Y3Mg3Pd2Cu (P-62m) | DFT (r2SCAN) | R at λ = 450 nm: 50 % | R at λ = 550 nm: 61 % | R at λ = 633 nm: 65 % | R at λ = 650 nm: 65 %
tetragonal Sn4Pt5Pd4 (#87) | DFT (r2SCAN) | plasma energy ħω_p: 3.73 eV | RMS Fermi velocity: 4.79 ×10⁵ m/s | product of resistivity and mean free path: 18.1 ×10⁻¹⁶ Ω m² | lowest Drude plasma frequency: 3.59 eV | maximum plasma frequency: 3.99 eV | product of bulk resistivity and mean free path (ρ_0λ) along the optimal axis: 15.1 ×10⁻¹⁶ Ω m²
monoclinic AlNi2Ba2 (#15) | DFT (r2SCAN) | hyperbolic window width: 0.00 eV | mean interband ε″ (800–2500 nm): 31
AgAuO2 (I4122) | DFT (r2SCAN) | mean Bader atomic volume of silver: 18.5 Å3 | mean Bader atomic volume of gold: 18.9 Å3 | mean Bader atomic volume of oxygen: 11.1 Å3
rhombohedral V2MnSe4S2 (#160) | r²SCAN+rVV10 | mean Bader atomic volume of manganese: 9.7 Å3 | mean Bader atomic volume of vanadium: 9.9 Å3 | mean Bader atomic volume of selenium: 25.7 Å3 | mean Bader atomic volume of sulfur: 23.0 Å3
PtZnIn (P-62m) | DFT (r2SCAN) | CIE L*: 90 | redness (a*): 0.00 | b* (CIELAB color): 6 | CIELAB chroma C*: 6
rhombohedral SmTlS2 (#166), p-type carriers | r²SCAN with spin–orbit coupling | (S²σ/τ)_max at room temperature: 2.7 ×10¹⁰ W/(m K² s) | (S²σ/τ)_max at T = 600 K: 7.4 ×10¹⁰ W/(m K² s) | (S²σ/τ)_max at T = 900 K: 17 ×10¹⁰ W/(m K² s)
α-Al2O3 (R-3c), Ta on Al's site | hybrid DFT (HSE06) | (1-/2-) charge transition level above the VBM: 7.74 eV | (1-/2-) charge transition level below the CBM: 0.35 eV
α-molybdenum disilicide (#139) | optB88-vdW | V/N: 14 Å³ per atom; vs measured: volume 13.42 Å³/atom (diffraction)
TiNiRuRh (Pmmm) | DFT (r2SCAN) | real part ε_1 of the complex permittivity for 633 nm light: 5.0 | imaginary part of the dielectric function at 633 nm: 44
RbPBr6 (C2/m) | hybrid DFT (HSE06) | V/N: 37 Å³ per atom
CsBaCO3F (P-6m2) | SevenNet-l3i5 (machine-learned potential) | heat of formation: -2.4 eV/atom
orthorhombic TiZn2ON2 (#36) | DFT (r2SCAN) | n_a: 2.599 | refractive index for light polarized along the b axis: 2.339 | n_c: 2.318
orthorhombic Pt14IrMn (#38) | DFT (r2SCAN) | heat of formation: -0.1 eV/atom
Cu10Mn2Sb4S13 (I-42m) | DFT (r2SCAN) | number of electrons in occupied 3d states per Cu atom: 9.7 | Cu 3d-band center vs. VBM (occupied states): -2.03 eV | number of electrons in occupied 3d states per Mn atom: 5.4 | Mn 3d-band center vs. VBM (occupied states): -3.69 eV | number of electrons in occupied 5s states per Sb atom: 1.7 | Sb 5s-band center vs. VBM (occupied states): -9.45 eV
triclinic silver ditungstate (#2), V_O defect, site 2i at 0.17 0.51 0.7, in equilibrium with the phases into which the crystal would decompose | r²SCAN with HSE06 band edges (remark: further charges may be stable) | midgap formation energy: 2.49 eV
orthorhombic Ga7Cu5La (#44) | DFT (r2SCAN) | Cu–Ga nearest-neighbor distance: 2.51 Å | closest Cu–Cu contact distance: 2.57 Å | closest Ga–Ga contact distance: 2.59 Å | La–Ga nearest-neighbor distance: 3.03 Å
tetragonal InCuTi2 (#139) | DFT (r2SCAN) | shear elastic modulus: 57 GPa | elastic modulus (E): 148 GPa
trigonal Bi2GdLi2Na (#164) | DFT (r2SCAN) | V/N: 24 Å³ per atom
tetragonal RhMnZr2 (#123) | DFT (r2SCAN) | resistivity × MFP, worst axis: 8.84 ×10⁻¹⁶ Ω m² | spin polarization of the current: 31 %
tetragonal ZnAgAsO4 (#82) | DFT-PBEsol | calculated minimum direct band gap: 1.263 eV
triclinic C6H4CuN5 (#2) | r²SCAN+rVV10 | shear elastic modulus: 11.6 GPa | elastic modulus (E): 30.0 GPa | Poisson ratio (ν): 0.29 | theoretical density: 2.19 g/cm^3 | B: 18.0 GPa | A_U: 7.2
cubic dititanium carbide | DFT (r2SCAN) | theoretical density: 4.47 g/cm^3 | signed distance to the hull of all other phases (positive above): 5 meV atom⁻¹ | energy of cohesion: 6.41 eV/atom | DOS at E_F: 0.38 per eV per atom
Bi2O2Se (112) deposited on BP (111)B | r²SCAN+rVV10 | work of separation per unit area: 1.64 J/m² | shortest nearest-neighbour distance across the interface: 1.36 Å
hexagonal CuAgCa2P2 (#187) | DFT-PBEsol | wavenumber of the lowest-lying optical phonon at the Brillouin zone centre (negative if imaginary): 68.01 1/cm
monoclinic Ru2NiSr6O12 (#12) | r²SCAN+U | c_v at 298 K: 0.440 kJ/(kg K)
tetragonal Au5Ba2Ge2 (#123) | DFT (r2SCAN) | wavelength of the dip in reflectivity: 450 nm | reflectance at the dip: 32 %
monoclinic Sr2Si2Se5 (#14), V_Si defect, site 4e at 0.49 0.02 0.69 | r²SCAN+rVV10 with HSE06 band edges (remark: further charges may be stable) | ZPL position for hole capture by a center of charge -1: 1.65 eV | Franck–Condon relaxation energy on hole trapping by the -1 charge state: 1.02 eV | average phonon energy ⟨ħω⟩ for hole trapping at a defect of charge -1: 16 meV | S (Huang–Rhys, lower bound) for h⁺ capture at q = -1: 62.4 | classical energy barrier for hole capture by multiphonon emission at charge -1: 0.10 eV | E_em (radiative h⁺ capture, initial charge -1): 0.62 eV
rhombohedral Sn3Sr (#166) | DFT (r2SCAN) | V/N: 30 Å³ per atom
Ca3ZnSn2 (P4/mmm) | hybrid DFT (HSE06) | wavenumber of the lowest-lying optical phonon at the Brillouin zone centre (negative if imaginary): 59.37 1/cm
monoclinic In3MgBa2 (#8), at 1 GPa | MACE-MPA-0 (machine-learned potential) | V/N: 32 Å³ per atom
Au2Be (I4/mmm) | DFT (r2SCAN) (remark: metallic, and in good metals electrons carry most of the heat) | electron thermal conductivity k_e at room temperature (WF law): 87 W/(m K) | ratio of bulk to shear moduli (K/G): 5.05 | longitudinal acoustic velocity: 3.51 km/s | speed of sound (transverse waves): 1.39 km/s | average acoustic velocity: 1.58 km/s | Debye temperature: 193 K | κ_min: 0.59 W/(m K)